MoAlB MAB phase: calculated and measured properties

Young's modulus: calculated: r2SCAN+rVV10 383 GPa; r2SCAN meta-GGA 377 GPa; PET-OMAD-S (machine-learned potential) 343.3 GPa; DFT (PBE) 346 GPa; DFT (PBEsol) 366 GPa | lab: 372.9 GPa (layered orthorhombic MoAlB, ceramic, 300 K, resonant ultrasound spectroscopy)
Resistivity at 300 K: calculated: DFT (PBEsol) 20.52 μΩ cm; phonons alone in r2SCAN, at 300 K 21.56 μΩ cm; r2SCAN meta-GGA 21.79 μΩ cm | lab: 36 μΩ cm (polycrystal, 300 K, four-probe); 34.4 μΩ cm (ceramic, hot-pressed, up to 96.7% dense); 64 μΩ cm (single crystal, 300 K)
Entropy at 300 K: calculated: PET-OMAD-S (machine-learned potential) 52.02 J/(K mol MoAlB); DFT (PBEsol) 51.63 J/(K mol MoAlB) | lab: 53.31 J/(mol K) (standard entropy, layered orthorhombic MoAlB, ceramic, 298 K, relaxation calorimetry)
Formation energy: calculated: r2SCAN+rVV10 -0.485 eV/atom; r2SCAN meta-GGA -0.483 eV/atom; the RPA on formation and cohesion (on r2SCAN's orbitals) -0.45 eV/atom; PET-OMAD-S (machine-learned potential) -0.483 eV/atom; MACE-MPA-0 (machine-learned potential) -0.471 eV/atom; DFT (PBE) -0.45 eV/atom; DFT (PBEsol) -0.485 eV/atom | lab: -132 kJ/mol, or -0.456 eV/atom (formation enthalpy, layered orthorhombic MoAlB, ceramic, 298 K, thermal analysis and calorimetry with literature data for MoB and Al)
Debye temperature: calculated: r2SCAN meta-GGA 716 K; PET-OMAD-S (machine-learned potential) 683.1 K; DFT (PBEsol) 704.9 K | lab: 676 K (from the low-temperature heat capacity, on a polycrystal); 675.7 K (layered orthorhombic MoAlB, ceramic, calorimetric, relaxation calorimetry)
Density: calculated: r2SCAN meta-GGA 6.41 g/cm³; DFT (PBE) 6.32 g/cm³; r2SCAN+rVV10 6.43 g/cm³; DFT (PBEsol) 6.447 g/cm³ | lab: 6.373 g/cm³
Shear modulus: calculated: DFT (PBE) 140.9 GPa; DFT (PBEsol) 149 GPa; r2SCAN meta-GGA 154.4 GPa; r2SCAN+rVV10 157 GPa; PET-OMAD-S (machine-learned potential) 141.4 GPa | lab: 151.2 GPa (layered orthorhombic MoAlB, ceramic, 300 K, resonant ultrasound spectroscopy)
Band gap: calculated: PBEsol+DMFT 0.00 eV; vdW-DF 0.00 eV; vdW-DF2 0.00 eV; TPSS 0.00 eV; HSE06 hybrid DFT 0.00 eV; rev-vdW-DF2 0.00 eV; DFT-LDA 0.00 eV; SCAN 0.00 eV; MS2 0.00 eV; WC 0.00 eV; r2SCAN meta-GGA 0.00 eV; DFT (PBE) 0.00 eV; optPBE-vdW 0.00 eV; DFT (PBEsol) 0.00 eV | lab: 0 eV (a metal, no gap)
Volume: calculated: optPBE-vdW 11.82 Å³/atom; rev-vdW-DF2 11.66 Å³/atom; PET-OMat-S (machine-learned potential) 11.73 Å³/atom; r2SCAN+rVV10 11.5 Å³/atom; DFT (PBE) 11.71 Å³/atom; PET-OMAD-S (machine-learned potential) 11.46 Å³/atom; r2SCAN meta-GGA 11.55 Å³/atom; DFT-LDA 11.24 Å³/atom; r2SCAN+SOC 11.56 Å³/atom; SevenNet-l3i5 (machine-learned potential) 11.74 Å³/atom; MACE-MPA-0 (machine-learned potential) 11.53 Å³/atom; HSE06 hybrid DFT 11.44 Å³/atom; DFT (PBEsol) 11.48 Å³/atom | lab: 11.61 Å³/atom (diffraction)
Thermal expansion at 300 K: calculated: PET-OMAD-S (machine-learned potential) 7.237 10⁻⁶/K; DFT (PBEsol) 6.725 10⁻⁶/K; PBEsol, quasi-harmonic to first order 7 10⁻⁶/K | lab: 9.5 10⁻⁶/K (polycrystal, 298 to 1573 K, push-rod dilatometry)